Computed values

formula & space group & case & theory & remark & result & experiment \\
\hline
Ba2CaCo2O6 & R-3m & - & r2SCAN+U and HSE06 & has imaginary modes & electronic part of the relative permittivity (ε$_{el}$) 3.79; index of refraction 1.95; Δn 0.236; optical reflectivity at photon energies below E$_g$ 0.103; α$_e$ 21.1 Å³ per formula unit; wavenumber of the highest-lying longitudinal polar phonon 795 cm^-1 & - \\
Cu$_3$NbSe$_3$S & R3m, no. 160 & - & r2SCAN+SOC & - & Seebeck coefficient at zero doping and T = 900 K 80 μV/K & - \\
Zr$_2$CdIn & Cmmm, no. 65 & - & DFT-r2SCAN & - & mean Bader basin volume V$_{Bader}$ of Zr 18.4 Å³; mean Bader basin volume V$_{Bader}$ of Cd 24.0 Å³; mean Bader basin volume V$_{Bader}$ of In 25.7 Å³ & - \\
Ta$_3$Rh$_4$Cu & Pmma, no. 51 & - & DFT-r2SCAN & - & spectral reflectance R(λ) at 450 nm 55 %; spectral reflectance R(λ) at 550 nm 58 %; spectral reflectance R(λ) at 633 nm 58 %; spectral reflectance R(λ) at 650 nm 58 % & - \\
Zn2TeSe & P3m1 & Se vacancy, in the growth that favours it most & r2SCAN+rVV10 with HSE06 band edges & - & formation energy with the Fermi level at midgap 2.10 eV & - \\
Ti$_3$InS$_6$ & P$\bar{3}$m1, no. 164 & chlorine incorporated on the sulfur sublattice (site 1 of 3), sublattice concentration 1/24 & SevenNet-0 (machine-learned potential) & doubtful: it includes the strain energy of another functional's geometry & substitution energy E$_{sub}$ -0.50 eV & - \\
Sr$_2$PdAu$_4$Ge$_3$ & P$\bar{4}$m2, no. 115 & - & DFT-r2SCAN & - & D$_{calc}$ 9.99 g/cm³ & - \\
(C$_4$H$_4$N$_2$)(C$_2$I$_2$F$_4$) & P$\bar{1}$, no. 2 & - & r2SCAN+rVV10 & - & E$_f$ -0.42 eV per atom & - \\
KAu$_2$PSe$_4$ & I222, no. 23 & pressure: 1.5 GPa & DFT-r2SCAN & - & V/N 26.5 A^3/atom & - \\
Lu2PtAl3 & R-3m & - & MACE-MPA-0 (machine-learned potential) & - & V/N 18.7 A^3/atom & - \\
interfacial carbon impurity on germanium lattice sites, NiGe(212) on Ge(001) & - & impurity sheet density 0.78×10¹⁴ cm⁻² & DFT-r2SCAN & another sort of site lies lower; the contact is strongly strained; an idealized interface; this method failed its lab check & energy of segregation from the germanium interior to the interface -0.34 eV; impurity segregation energy (interface minus bulk NiGe) -0.75 eV & - \\
BaV$_2$CoO$_8$ & P$\bar{3}$, no. 147 & - & DFT-r2SCAN & - & V/N 14.8 A^3/atom & - \\
Ca$_3$RhAg & Fmmm, no. 69 & - & DFT-r2SCAN & - & plasma frequency 3.56 eV; Fermi-surface rms average of v$_F$ 5.15 ×10⁵ m/s; ρ$_0$ × λ 21.3 ×10⁻¹⁶ Ω m²; minimum plasma frequency 3.31 eV; largest principal value of ω$_p$ 3.95 eV; product of bulk resistivity and mean free path (ρ$_{0λ}$) along the optimal axis 17.6 ×10⁻¹⁶ Ω m² & - \\
NbRhGe & Pnma, no. 62 & - & DFT-r2SCAN & - & shear elastic modulus 99 GPa; modulus of elasticity 258 GPa & - \\
silica & I$\bar{4}$2d, no. 122 & - & DFT-r2SCAN & without LO-TO splitting & highest-frequency Γ mode without LO–TO splitting 1226 cm^-1 & SiO2 (P42/mnm): highest zone-centre phonon 966.2 cm⁻¹ (Raman) \\
In$_6$PSb$_5$ & C222, no. 21 & shear strain of +6.75% between the [100] and [010] directions & PET-MAD-S 1.6+D3(BJ) (machine-learned potential) & - & lowest optical-branch frequency at the BZ center (negative for an imaginary mode) 40.26 cm^-1 & - \\
ScMgGe & P$\bar{6}$2m, no. 189 & - & DFT-r2SCAN & - & ε′(633 nm) 17; Im(ε) at 633 nm 20 & - \\
HfMn$_4$Al & F$\bar{4}$3m, no. 216 & - & DFT-r2SCAN & - & elastic stiffness C11 166 GPa; elastic stiffness C12 42.1 GPa; elastic stiffness C44 84.6 GPa & - \\
SrCa$_5$S$_6$ & C2/m, no. 12 & nitrogen incorporated on the sulfur sublattice, on the 8j site with fractional coordinates 0.24, 0.33, 0.75 & r2SCAN with HSE06 band edges & - & ZPL (e⁻ capture at q = 0) 1.99 eV; reorganisation energy λ for electron capture by a centre of charge 0 0.78 eV; mean phonon energy E$_{ph}$ for capture of an electron by the 0 charge state 27 meV; HR factor S, lower limit (e⁻ capture, charge state 0) 29.4; classical electron capture barrier for charge state 0 0.46 eV; emission maximum assuming radiative electron capture by a center of charge 0 1.20 eV & - \\
VCr$_6$Mn$_2$ & C2/m, no. 12 & - & DFT-r2SCAN & - & plasma frequency 2.24 eV; Fermi-surface rms average of v$_F$ 1.97 ×10⁵ m/s; ρ$_0$ × λ 23.0 ×10⁻¹⁶ Ω m²; minimum plasma frequency 1.61 eV; largest principal value of ω$_p$ 2.53 eV; product of bulk resistivity and mean free path (ρ$_{0λ}$) along the optimal axis 16.5 ×10⁻¹⁶ Ω m² & - \\
MnFeAl4 & P4/mmm & (001) surface, ending in Al over Mn & DFT-r2SCAN & - & WF 4.17 eV & - \\
MnFe7 & Pmmm & - & DFT-r2SCAN & - & compression modulus 155 GPa & - \\
FeNi$_3$ on 4H-SiC(0001) & - & - & r2SCAN with HSE06 band edges & this method failed its lab check & electron Schottky barrier 1.70 eV; hole Schottky barrier 1.44 eV & - \\
MgFePd$_2$ & P4/mmm, no. 123 & - & DFT-r2SCAN & - & net spin moment 0.00 μB/atom & - \\
Li3(N2H4)(BH4)3 & P21 & - & r2SCAN+SOC & - & spin splitting of the valence band 0.00 meV; spin-orbit-induced spin splitting in the conduction band 0.00 meV & - \\
IrCuIn$_4$ & Fmmm, no. 69 & silver incorporated on the copper sublattice, sublattice concentration 1/4 & DFT-HSE06 & - & density of electronic states g(E) within roughly 0.4 eV on either side of the Fermi level 0.419 states/eV per atom & - \\
YCo$_2$Ge$_2$ & I4/mmm, no. 139 & (001) in-plane biaxial strain of -1.5% & DFT-PBEsol & - & lowest optical-branch frequency at the BZ center (negative for an imaginary mode) 148.5 cm^-1 & - \\
Ta$_2$W$_4$Mo & R$\bar{3}$m, no. 166 & - & DFT-r2SCAN & - & absorptive part of the interband relative permittivity at 0.5 eV 51; absorptive part of the interband relative permittivity at 0.75 eV 40; absorptive part of the interband relative permittivity at 1 eV 42; absorptive part of the interband relative permittivity at 1.25 eV 36; absorptive part of the interband relative permittivity at 1.5 eV 32; absorptive part of the interband relative permittivity at 2 eV 25 & - \\
gallium antimonide & - & lanthanum diffusing interstitially, charge state +3 & DFT-r2SCAN & - & 3D migration barrier 1.85 eV & - \\
NaLiCdBr4 & Imma & Li migration by the interstitial mechanism, charge: 1, path: the easiest & r2SCAN+rVV10 on a learned potential's paths & - & E$_{mig}$ 0.17 eV & - \\
CuAuGa$_2$O$_4$ & P$\bar{6}$m2, no. 187 & fluorine incorporated on the oxygen sublattice, 2h (1/3, 2/3, z) site with z = 0.32, growth conditions minimizing the defect formation energy & r2SCAN with HSE06 band edges & further charges may be stable & formation energy with the Fermi level at midgap 1.62 eV & - \\
P6$_4$22 TaSi$_2$(10$\bar{1}$0) grown on F$\bar{4}$3m YNiSb(100) & - & - & r2SCAN+rVV10 & this method failed a lab check: work of separation & separation work 2.72 J/m^2 & - \\